Calculated properties

We ran DFT (PBEsol) on CdTe (cadmium telluride) (Cmc2₁, #36) and found that its mean linear thermal expansion coefficient at 300 K is 3.958 10⁻⁶/K, its mean Grüneisen parameter at 300 K is 0.416, its heat capacity at constant pressure at 300 K is 48.78 J/(mol K) and its entropy at 298.15 K is 95.80 J/(mol K). As measured, CdTe (F-43m) has a linear thermal expansion coefficient of 5 10⁻⁶/K (300 K), a Grüneisen parameter of 0.52 (high-temperature value, thermal expansion) and a standard entropy of 100.4 J/(mol K) (298 K). As measured, CdTe (zincblende, F-43m) has a heat capacity of 49.4 J/(mol K) (300 K).
When NaCl-type lithium iodide (LiI) is calculated with DFT (LDA), the mean linear thermal expansion coefficient at 300 K is 41.74 10⁻⁶/K, the mean Grüneisen parameter at 300 K is 2.010, the heat capacity at constant pressure at 300 K is 51.18 J/(mol K) and the entropy at 298.15 K is 80.26 J/(mol K). As measured, it has a linear thermal expansion coefficient of 59.4 10⁻⁶/K (293 K), a Grüneisen parameter of 2.26 (rock salt, single crystal, 295 K, thermodynamic), a heat capacity of 11.97 cal/(mol K) (298 K) and a standard entropy of 86.78 J/(mol K) (298.15 K).